DFT results

r2SCAN+SOC run on Ti5VAl2C4 (space group P3m1) finished: volume = 12.3 Å³/atom
r2SCAN+U+rVV10 run on Co(HSeO3)2·2H2O (space group P21/c) finished: electron mass (at 5° from c) = 1.6 m_e, electron mass (at 5° from the normal to the bc plane) = 2.8 m_e, electron mass (along b) = 3.8 m_e
r2SCAN with HSE06 band edges run on Cu2HfTe3 (space group C2/m), H interstitial (H_i) finished: zero phonon line (electron capture at charge 0) = 0.39 eV, relaxation energy (electron capture at charge 0) = 0.18 eV, mean phonon energy (electron capture at charge 0) = 82 meV, classical barrier to nonradiative capture (electron capture at charge 0) = 0.06 eV
r2SCAN+rVV10 run on hexagonal barium titanium selenide finished: computed band gap = 0.00 eV [experiment: band gap = 0.2 eV (polarised FTIR transmission)]
r2SCAN+rVV10 with HSE06 band edges run on F-43m InAs(110) on I4/m Ba2CaWO6(112) finished: valence offset (film less substrate) = 2.91 eV, conduction offset (film less substrate) = -1.04 eV
DFT-r2SCAN run on Ti9C2N4 (space group P-3c1) finished: plasma frequency = 2.59 eV, rms Fermi velocity = 2.04 ×10⁵ m/s, resistivity times mean free path = 16.3 ×10⁻¹⁶ Ω m², lowest plasma frequency = 2.55 eV, highest plasma frequency = 2.61 eV, resistivity times mean free path along best axis = 15.8 ×10⁻¹⁶ Ω m²
DFT-PBEsol run on HfPd2P2 (space group P-3m1) finished: resistivity times mean free path, ρλ (in the basal plane) = 9.077 10⁻¹⁶ Ω m², resistivity times mean free path, ρλ (along c) = 8.211 10⁻¹⁶ Ω m², Poisson's ratio (Hill average) = 0.347, longitudinal speed of sound in a polycrystal = 5.072 km/s, transverse speed of sound in a polycrystal = 2.457 km/s, elastic Debye temperature = 326.3 K
DFT-r2SCAN run on Ge3O4 (space group P42/mbc), at 600 K finished: lattice thermal conductivity = 4.6 W/(m K), isotopically pure lattice thermal conductivity = 4.7 W/(m K), lattice thermal conductivity in 100 nm grains = 3.3 W/(m K), lattice thermal diffusivity = 1.6 mm²/s, isochoric heat capacity = 2.96 MJ/(m³ K), heat capacity weighted anharmonic linewidth percent of frequency = 4.3
r2SCAN+rVV10 run on 4H-tin(IV) sulfide finished: shear modulus = 23.0 GPa, Young's modulus = 56.8 GPa, Poisson ratio = 0.23, density = 4.38 g/cm³, hydrostatic bulk modulus = 25.1 GPa, universal anisotropy index = 5.1 [experiment: SnS2 (P-3m1): density = 4.5 g/cm³ (288 to 298 K); SnS2 (berndtite, P-3m1): bulk modulus = 29 GPa (single crystal, linear P-V fit to 5 GPa, static compression)]
DFT-r2SCAN run on ThC (space group C2/m), (10-1) surface finished: surface energy = 0.95 J/m2
DFT-r2SCAN run on Sr2Pt4Si2As (space group I-4m2) finished: formation energy = -0.97 eV/atom
r2SCAN+rVV10 run on Gd2CdSe4 (space group Fd-3m) finished: computed band gap = 1.02 eV
DFT-r2SCAN run on Mn3AlAs3 (space group Cm) finished: density = 4.57 g/cm³, energy above competing phases = 77 meV/atom, cohesive energy = 3.54 eV/atom
DFT-HSE06 run on Cu2InAlTe4 (space group I-4), (110) facet, terminated by Te over CuAl, from the bulk band edges finished: surface ionization energy = 5.33 eV
DFT-r2SCAN run on Li6TlIrO6 (space group R-3m) finished: electrons per atom (filled shells, O 2p) = 5.2, band centre from the valence band top (filled shells, O 2p) = -3.44 eV
DFT-r2SCAN run on LaAgAlIn (space group F-43m) finished: volume = 23.3 Å³/atom